DFT-PBEsol predicts that hexagonal FeGe (P6/mmm) (-3% equibiaxial strain in (10-10)) has a volume per atom of 13.3 Å3/atom. Experiment gives unstrained FeGe (P213) a volume of 12.89 Å³/atom (diffraction).

r²SCAN shifted to the HSE06 gap predicts that CuLuSrSe2S (Cmcm) has a computed offset of the absorption onset above the band gap of 0.84 eV, a direct optical absorption onset E_onset at 10 μm⁻¹ of 3.82 eV, a direct optical absorption coefficient α at λ = 589 nm of 0.00 per μm and an ideal solar cell efficiency η (thickness L = 0.5 μm, direct absorption) of 6.1 %.

DFT (r2SCAN) gives ZrY4As5 (I4/m) an incompressibility of 90 GPa.

MACE-MPA-0 (machine-learned potential) predicts that Al5PdY (P4/mmm) has a lowest q = 0 optical phonon frequency ν_opt (minus sign if imaginary) of 126.3 cm^-1.

r²SCAN + SOC gives Bi4CaO9 (P2/c) a r²SCAN bandgap including SOC of 1.39 eV.

the study of a defect (r²SCAN, against HSE06's band edges) gives the Al interstitial in Zr7Sr2O16 (R-3) a mid-gap defect formation energy in the most favourable chemical-potential limit of -1.00 eV and a midgap interstitial formation energy E_form relative to the elemental phase of -1.49 eV.

DFT (r2SCAN) predicts that a substitutionally disordered alloy of Ca0.108Ba0.892O (Fm-3m) has a volume per atom of 20.5 Å3/atom.

DFT (r2SCAN) gives SrZnO2 (R-3m) a phonon free energy Fph(50 K) of 51 meV/atom, a phonon free energy Fph(100 K) of 48 meV/atom, a phonon free energy Fph(200 K) of 32 meV/atom, a phonon free energy Fph(298 K) of 8 meV/atom, a phonon free energy Fph(600 K) of -105 meV/atom and a phonon free energy Fph(1000 K) of -313 meV/atom.

PET-OMat-S (machine-learned potential) predicts that Al4InP5 (Imm2) has a lowest q = 0 optical phonon frequency ν_opt (minus sign if imaginary) of 73.20 cm^-1, a mean κ_lat (T = 300 K) of 24.43 W/m-K and a Tr(κL)/3 at 300 K with zero isotopic mass variance of 24.47 W/m-K.

r²SCAN+rVV10 gives ScBiK2Se4 (P2/m) a splitting of the top two valence bands of 0.37 eV.

r²SCAN+rVV10 gives tetragonal LiBO2 a ΔEf of -2.60 eV per atom. Experiment gives LiBO2 (P21/c) a formation enthalpy of -1019.2 kJ/mol (298.15 K).

DFT (r2SCAN) gives RhFe4 (I4/m) a G-modulus of 77.2 GPa, a Young's modulus of 204 GPa, a Poisson's ratio of 0.32, a mass per unit volume of 8.75 g/cm3, a bulk modulus (K) of 192 GPa and an A^U of 0.60.